| formula | space group | system | theory | remark | result | experiment |
|---|---|---|---|---|---|---|
| B2 MgAg | - | - | PBE+D3(BJ) | - | density of states within about 0.2 eV of the Fermi level 0.277 states/eV per atom; mean Fermi velocity 12.77 10⁵ m/s; Drude plasma energy (mean over directions) 8.573 eV; resistivity times mean free path, ρλ (mean over directions) 9.023 10⁻¹⁶ Ω m² | - |
| anorpiment (As2S3) | P-1 | - | HSE06 hybrid DFT | - | theoretical least direct gap 2.90 eV | As2S3 (phase not stated): smallest direct gap = 2.9 eV (single crystal, 10 K, strong direct-transition edge, optical absorption) |
| GeSiC$_{2}$ | P$\bar{6}$m2 | -3% axial strain in the [1$\bar{1}$00] direction | PBE+D3(BJ) | - | volume 14 Å³ per atom | - |
| MgCdBeS$_{3}$ | P3m1 | - | DFT (PBEsol) | - | lowest optical phonon at the zone centre (negative if imaginary) 41.24 cm⁻¹; mean electronic relative permittivity 5.181; mean lattice thermal conductivity at 300 K 6.068 W/(m K); lattice thermal conductivity across the c axis at 300 K 7.344 W/(m K); lattice thermal conductivity along the c axis at 300 K 3.515 W/(m K); mean lattice thermal conductivity at 300 K with a single isotope of each element 6.227 W/(m K) | - |
| cubic BP | - | +2% axial strain in the [111] direction | HSE06@PBE | - | theoretical smallest direct gap 3.955 eV | BP (F-43m): smallest direct gap = 4.25 eV (film, photo- and electroreflectance) |
| Mn7Be4Si10 | I4/mmm | double counting: fixed, kelvin: 600 | PBEsol+DMFT at 600 K with a fixed double counting | - | magnetic ions' share of the states at the poorer edge of the gap by DMFT, taken as 0 if there is no gap or a wide band sets it 0.0 %; mean lasting moment of the Mn atoms by DMFT 0.3 μB | - |
| RbFeN2 | Fd-3m | - | r2SCAN meta-GGA | - | shear modulus 40 GPa; Young's modulus 109 GPa | - |
| fergusonite LaNbO$_{4}$ | C2/c | - | r2SCAN meta-GGA | without LO-TO splitting | top optical phonon 803 cm⁻¹ | highest zone-centre phonon = 803 cm⁻¹ (at room temperature, by Raman spectroscopy, on a polycrystal) |
| gallium-doped germanium with a dopant concentration of 10^20.35 cm⁻³, grown at 900 °C under a hydrogen partial pressure of 10^−3.5 bar | - | - | VASP (PBEsol with hybrid band edges) | in holes, at the solubility limit | log10 of the doping limit per cm³ 20.67 | - |
| SnSeS | P3m1 | - | r2SCAN meta-GGA | - | volume 26 Å³ per atom | - |
| LaMnGa | Amm2 | transition: Curie | PBE force theorem | - | Curie-Weiss temperature by the force theorem -209 K | - |
| MoN | P6$_{3}$/mmc | +0.8% axial strain in the [11$\bar{2}$0] direction | DFT (PBEsol) | - | density of states within about 0.2 eV of the Fermi level 0.384 states/eV per atom; energy relative to the unstrained cell 0.990 meV/atom; uniaxial stress, positive in tension 4.217 GPa | - |